Computed values

Compound & Symmetry & System & Method & Remark & Result & experimental value \\
\hline
amorphous Sn49In34Mg17 oxide & - & - & r²SCAN+rVV10 & a learned potential made the glass & phonon contribution to the entropy at 300 K 2.43 k_B per atom; zero-point energy 66.4 meV atom⁻¹ & - \\
intermetallic DyNiAl$_2$ & Cmcm & - & DFT (r2SCAN) & - & hull distance 0.0 meV atom⁻¹; DOS at E$_F$ 0.39 per eV per atom; unrenormalised electronic heat capacity coefficient 3.72 mJ/(mol K²); ρ 6.50 g/cm3 & - \\
Ag2Zn7Ga2 & C2/m & - & DFT (r2SCAN) & - & hull distance 79 meV atom⁻¹; cohesive energy 1.93 eV per atom; DOS at E$_F$ 0.24 per eV per atom; unrenormalised electronic heat capacity coefficient 6.2 mJ/(mol K²); ρ 7.70 g/cm3 & - \\
intermetallic MgRuBi & I4/mmm & - & DFT (r2SCAN) & - & hull distance 41 meV atom⁻¹; cohesive energy 3.57 eV per atom; DOS at E$_F$ 0.45 per eV per atom; unrenormalised electronic heat capacity coefficient 3.21 mJ/(mol K²); ρ 8.95 g/cm3; formation enthalpy with spin-orbit coupling -0.098 eV per atom & - \\
molybdenum arsenide MoAs$_2$ & C2/m & at 10 GPa & PET-OMAD-S (machine-learned potential) & - & wavenumber of the lowest-lying optical phonon at the Brillouin zone centre (negative if imaginary) 150.3 1/cm; directionally averaged linear coefficient of thermal expansion (CTE) at 300 K 6.855 ppm/°C; thermodynamic Grüneisen parameter γ$_{th}$ at 300 K 1.600; constant-pressure heat capacity at 300 K 69.06 J/(mol K); S_298.15 81.36 J/(mol K) & - \\
Ca2Ir4Ge3Sb & P-4m2 & - & DFT (r2SCAN) & - & hull distance 71 meV atom⁻¹; cohesive energy 5.32 eV per atom; DOS at E$_F$ 0.47 per eV per atom; unrenormalised electronic heat capacity coefficient 11.0 mJ/(mol K²); ρ 10.51 g/cm3; formation enthalpy with spin-orbit coupling -0.616 eV per atom & - \\
intermetallic MgCu$_5$Au$_7$ & Imm2 & - & DFT (r2SCAN) & - & hull distance 54 meV atom⁻¹; cohesive energy 3.58 eV per atom; DOS at E$_F$ 0.28 per eV per atom; unrenormalised electronic heat capacity coefficient 8.7 mJ/(mol K²); ρ 13.94 g/cm3; formation enthalpy with spin-orbit coupling -0.112 eV per atom & - \\
Y4Ge5Si2 & P2/m & - & DFT (r2SCAN) & - & hull distance 22 meV atom⁻¹; cohesive energy 4.83 eV per atom; DOS at E$_F$ 0.28 per eV per atom; unrenormalised electronic heat capacity coefficient 7.3 mJ/(mol K²); ρ 5.61 g/cm3 & - \\
intermetallic SrCuZn$_3$ & Cmcm & - & DFT (r2SCAN) & - & hull distance 43 meV atom⁻¹; cohesive energy 2.20 eV per atom; DOS at E$_F$ 0.52 per eV per atom; unrenormalised electronic heat capacity coefficient 6.15 mJ/(mol K²); ρ 5.94 g/cm3 & - \\
BiMnO(PO4) & P21/c & - & r²SCAN+U & - & phonon entropy at 50 K 16.0 J/(mol K); phonon entropy at 100 K 50.4 J/(mol K); phonon entropy at 200 K 115.2 J/(mol K); phonon entropy at 298 K 167.2 J/(mol K); phonon entropy at 600 K 281.6 J/(mol K); phonon entropy at 1000 K 376.0 J/(mol K) & - \\
cadmium sulfide CdS & Pmmn & - & r²SCAN+rVV10 & - & phonon entropy at 50 K 15.4 J/(mol K); phonon entropy at 100 K 32.2 J/(mol K); phonon entropy at 200 K 58.2 J/(mol K); phonon entropy at 298 K 76.0 J/(mol K); phonon entropy at 600 K 109.6 J/(mol K); phonon entropy at 1000 K 134.8 J/(mol K) & CdS (P63mc): standard entropy 69 J/(mol K) (298 K) \\
intermetallic BaCo$_4$Sn$_6$ & I-42m & - & DFT (r2SCAN) & - & hull distance 142 meV atom⁻¹; cohesive energy 3.73 eV per atom; DOS at E$_F$ 0.29 per eV per atom; unrenormalised electronic heat capacity coefficient 7.6 mJ/(mol K²); ρ 8.22 g/cm3; formation enthalpy with spin-orbit coupling -0.048 eV per atom & - \\
Mn2Pd3Ge & C2/m & - & DFT (r2SCAN) & - & hull distance 56 meV atom⁻¹; cohesive energy 4.22 eV per atom; DOS at E$_F$ 0.46 per eV per atom; unrenormalised electronic heat capacity coefficient 6.48 mJ/(mol K²); ρ 9.37 g/cm3 & - \\
intermetallic LaSc$_3$Co & Pm-3m & - & DFT (r2SCAN) & - & hull distance 53 meV atom⁻¹; cohesive energy 4.21 eV per atom; DOS at E$_F$ 0.98 per eV per atom; unrenormalised electronic heat capacity coefficient 11.50 mJ/(mol K²); ρ 4.49 g/cm3 & - \\
intermetallic Ca$_2$Fe$_2$Ni$_{15}$ & R-3m & - & DFT (r2SCAN) & - & hull distance 38 meV atom⁻¹; cohesive energy 4.45 eV per atom; DOS at E$_F$ 0.86 per eV per atom; unrenormalised electronic heat capacity coefficient 38.6 mJ/(mol K²); ρ 7.50 g/cm3 & - \\
Lu3Al5O12 & Ia-3d & - & DFT (r2SCAN) & - & heat capacity at constant volume (50 K) 38 J/(mol K); heat capacity at constant volume (100 K) 110 J/(mol K); heat capacity at constant volume (200 K) 256 J/(mol K); heat capacity at constant volume (298 K) 346 J/(mol K); heat capacity at constant volume (600 K) 450 J/(mol K); heat capacity at constant volume (1000 K) 480 J/(mol K) & heat capacity 350 J/(mol K) (single crystal, 295 K) \\
intermetallic CoRuGaAl & F-43m & - & DFT (r2SCAN) & - & hull distance 32 meV atom⁻¹; cohesive energy 4.82 eV per atom; DOS at E$_F$ 0.27 per eV per atom; unrenormalised electronic heat capacity coefficient 2.48 mJ/(mol K²); ρ 8.50 g/cm3 & - \\
FePd8Al2 & C2/m & - & DFT (r2SCAN) & - & hull distance 35 meV atom⁻¹; cohesive energy 4.55 eV per atom; DOS at E$_F$ 0.46 per eV per atom; unrenormalised electronic heat capacity coefficient 12.0 mJ/(mol K²); ρ 10 g/cm3 & - \\
intermetallic Sc$_2$MnGa$_3$ & P6$_3$/mmc & - & DFT (r2SCAN) & - & hull distance 0.0 meV atom⁻¹; cohesive energy 3.87 eV per atom; DOS at E$_F$ 0.34 per eV per atom; unrenormalised electronic heat capacity coefficient 4.80 mJ/(mol K²); ρ 5.72 g/cm3 & - \\
Sn$_2$GeTe$_3$ & Immm & - & r²SCAN+rVV10 & - & hull distance 29 meV atom⁻¹; cohesive energy 3.27 eV per atom; DOS at E$_F$ 0.005 per eV per atom; unrenormalised electronic heat capacity coefficient 0.072 mJ/(mol K²); ρ 6.42 g/cm3; formation enthalpy with spin-orbit coupling -0.172 eV per atom & - \\
MnFeP$_4$O$_{12}$ & C2/c & - & r²SCAN+U & - & heat capacity at constant volume (50 K) 47 J/(mol K); heat capacity at constant volume (100 K) 119 J/(mol K); heat capacity at constant volume (200 K) 223 J/(mol K); heat capacity at constant volume (298 K) 286 J/(mol K); heat capacity at constant volume (600 K) 382 J/(mol K); heat capacity at constant volume (1000 K) 421 J/(mol K) & - \\
barium aluminum niobium oxide Ba$_2$AlNbO$_6$ & P4/mmm & - & DFT (PBEsol) & - & wavenumber of the lowest-lying optical phonon at the Brillouin zone centre (negative if imaginary) 59.15 1/cm; directionally averaged linear coefficient of thermal expansion (CTE) at 300 K 10.95 ppm/°C; thermodynamic Grüneisen parameter γ$_{th}$ at 300 K 2.089; constant-pressure heat capacity at 300 K 205.7 J/(mol K); S_298.15 214.4 J/(mol K) & - \\
molybdenum arsenide Mo$_2$As$_3$ & C2/m & - & PBEsol+DMFT & - & electronic specific heat coefficient 5.270 mJ/(mol K²) & - \\
zircon-type ScVO$_4$ & - & - & DFT (r2SCAN) & - & phonon entropy at 50 K 4.8 J/(mol K); phonon entropy at 100 K 24.0 J/(mol K); phonon entropy at 200 K 70.8 J/(mol K); phonon entropy at 298 K 110.4 J/(mol K); phonon entropy at 600 K 196.8 J/(mol K); phonon entropy at 1000 K 268.2 J/(mol K) & - \\
amorphous Hf$_{0.5}$Ba$_{0.24}$Si$_{0.18}$Zr$_{0.08}$O$_{1.237}$N$_{0.349}$ & - & - & r²SCAN+rVV10 & a learned potential made the glass & phonon contribution to the entropy at 300 K 2.61 k_B per atom; zero-point energy 69.3 meV atom⁻¹ & - \\
intermetallic Sr$_2$Pt$_4$ZnGa$_3$ & P-4m2 & - & DFT (r2SCAN) & - & hull distance 0.0 meV atom⁻¹; cohesive energy 4.53 eV per atom; DOS at E$_F$ 0.48 per eV per atom; unrenormalised electronic heat capacity coefficient 11.2 mJ/(mol K²); ρ 10.38 g/cm3; formation enthalpy with spin-orbit coupling -0.874 eV per atom & - \\
L21 Ni$_2$HfSn & - & - & DFT (r2SCAN) & - & heat capacity at constant volume (50 K) 39.6 J/(mol K); heat capacity at constant volume (100 K) 74.8 J/(mol K); heat capacity at constant volume (200 K) 92.4 J/(mol K); heat capacity at constant volume (298 K) 96.4 J/(mol K); heat capacity at constant volume (600 K) 98.8 J/(mol K); heat capacity at constant volume (1000 K) 99.6 J/(mol K) & - \\
Ba2RhBi6 & P-3m1 & - & r²SCAN+rVV10 & - & hull distance 77 meV atom⁻¹; cohesive energy 3.38 eV per atom; DOS at E$_F$ 0.45 per eV per atom; unrenormalised electronic heat capacity coefficient 9.54 mJ/(mol K²); ρ 9.58 g/cm3; formation enthalpy with spin-orbit coupling -0.553 eV per atom & - \\
BiI$_2$Br & C2/m & - & r²SCAN+rVV10 & - & phonon entropy at 50 K 58.0 J/(mol K); phonon entropy at 100 K 112.4 J/(mol K); phonon entropy at 200 K 176.8 J/(mol K); phonon entropy at 298 K 216.0 J/(mol K); phonon entropy at 600 K 285.2 J/(mol K); phonon entropy at 1000 K 336.0 J/(mol K) & - \\
Mg2Pt2Zn & Immm & - & DFT (r2SCAN) & - & hull distance 0.0 meV atom⁻¹; cohesive energy 4.03 eV per atom; DOS at E$_F$ 0.29 per eV per atom; unrenormalised electronic heat capacity coefficient 3.40 mJ/(mol K²); ρ 9.84 g/cm3; formation enthalpy with spin-orbit coupling -0.749 eV per atom & - \\
strontium lanthanum yttrium telluride SrLa$_4$Y$_3$Te$_8$ & R-3m & - & r²SCAN+rVV10 & - & hull distance 32 meV atom⁻¹; cohesive energy 4.98 eV per atom; DOS at E$_F$ 0.59 per eV per atom; unrenormalised electronic heat capacity coefficient 22.1 mJ/(mol K²); ρ 6.25 g/cm3; formation enthalpy with spin-orbit coupling -1.728 eV per atom & - \\
intermetallic YNi$_2$ & Fd-3m & - & PBEsol+DMFT & - & electronic specific heat coefficient 3.087 mJ/(mol K²) & - \\